{"formula": "BiTe (BiSe type, P-3m1, 12 atoms per cell)", "source": "experimental", "unit cell volume [Å³]": 401.9}
{"formula": "B6O (R-3m, hexagonal axes, Z = 6)", "source": "experimental", "unit cell volume [Å³]": 307.5}
{"formula": "BaFe4Sb12 (filled skutterudite, Im-3, Z = 2)", "source": "experimental", "unit cell volume [Å³]": 778.7}
{"formula": "SrTiO3 (cubic perovskite, Pm-3m, Z = 1)", "source": "experimental", "unit cell volume [Å³]": 59.78}
{"formula": "CaCO3 (calcite, R-3c, hexagonal axes, 30 atoms per cell, natural white calcite, minor impurities)", "source": "experimental", "unit cell volume [Å³]": 365.4}
{"formula": "TiPt3 (L1_2, Pm-3m, 4 atoms per cell)", "source": "experimental", "unit cell volume [Å³]": 58.86}
{"formula": "PrCo2P2 (I4/mmm, Z = 2, 295 K, powder X-ray diffraction)", "source": "experimental", "unit cell volume [Å³]": 148.4}
{"formula": "MgIrSi (orthorhombic TiNiSi-type, Pnma, 12 atoms per cell, Pnma setting, powder XRD)", "source": "experimental", "unit cell volume [Å³]": 183.9}
{"formula": "BaFe2S3 (orthorhombic two-leg ladder structure, Cmcm, Z = 4, single crystal, 300 K, single-crystal X-ray diffraction)", "source": "experimental", "unit cell volume [Å³]": 521.5}
{"formula": "Y2RuMg2 (I4/mmm, 10 atoms per cell, Guinier powder X-ray diffraction)", "source": "experimental", "unit cell volume [Å³]": 238.9}
{"formula": "LiB3O5 (Pna21, 36 atoms per cell, 148 K, diffraction)", "source": "experimental", "unit cell volume [Å³]": 324.8}
{"formula": "Dy (hcp, P63/mmc, 2 atoms per cell, 298 K)", "source": "experimental", "unit cell volume [Å³]": 63.15}
{"formula": "PbIF (P4/nmm, 6 atoms per cell, 293 K, diffraction)", "source": "experimental", "unit cell volume [Å³]": 158}
{"formula": "Li6B4O9 (P21/c, Z = 4, 293 K, diffraction)", "source": "experimental", "unit cell volume [Å³]": 709.4}
{"formula": "RbMnCl3 (cubic perovskite, Pm-3m, Z = 1, high-pressure phase quenched to ambient conditions)", "source": "experimental", "unit cell volume [Å³]": 129.4}
{"formula": "LiZnP (F-43m, 12 atoms per cell, powder)", "source": "experimental", "unit cell volume [Å³]": 190.7}
{"formula": "C3H6O3N2 (P21/c, 56 atoms per cell, 200 K, diffraction)", "source": "experimental", "unit cell volume [Å³]": 548.6}
{"formula": "HgBa2CaCu2O6 (tetragonal, P4/mmm, Z = 1, oxygen content 6+delta)", "source": "experimental", "unit cell volume [Å³]": 188.5}
{"formula": "Cs2AgSbCl6 (Fm-3m, Z = 4, 213 K, diffraction)", "source": "experimental", "unit cell volume [Å³]": 1213}
{"formula": "ZrP (P63/mmc, Z = 4, powder X-ray diffraction)", "source": "experimental", "unit cell volume [Å³]": 147.6}
{"formula": "MnFe2O4 (spinel, Fd-3m, 56 atoms per cell)", "source": "experimental", "unit cell volume [Å³]": 616.5}
{"formula": "Sr2GeSe4 (Ama2, 28 atoms per cell, X-ray diffraction)", "source": "experimental", "unit cell volume [Å³]": 803.5}
{"formula": "CsCoO2 (Cmce, 32 atoms per cell, 300 K, neutron powder diffraction)", "source": "experimental", "unit cell volume [Å³]": 607.6}
{"formula": "RbBr (B1, Fm-3m, Z = 4)", "source": "experimental", "unit cell volume [Å³]": 327.1}
{"formula": "Na6PbO5 (I4mm, Z = 2, diffraction)", "source": "experimental", "unit cell volume [Å³]": 329.4}
{"formula": "YRu2 (MgZn2 type (C14), P63/mmc, 12 atoms per cell)", "source": "experimental", "unit cell volume [Å³]": 211.9}
{"formula": "K2Fe2B2O7 (P321, Z = 3, 93 K, diffraction)", "source": "experimental", "unit cell volume [Å³]": 564.1}
{"formula": "Sc2GeO5 (C2/c, Z = 12, diffraction)", "source": "experimental", "unit cell volume [Å³]": 1219}
{"formula": "MnH2Cl2O (Pnma, 24 atoms per cell, 298 K, diffraction)", "source": "experimental", "unit cell volume [Å³]": 384.4}
{"formula": "ZnH8C3N2O6 (Pna21, 80 atoms per cell, 110 K, diffraction)", "source": "experimental", "unit cell volume [Å³]": 767.6}
{"formula": "TiN (Fm-3m, 8 atoms per cell, diffraction)", "source": "experimental", "unit cell volume [Å³]": 76.44}
{"formula": "Mn (α, I-43m, 58 atoms per cell, 298 K, average of several determinations)", "source": "experimental", "unit cell volume [Å³]": 708}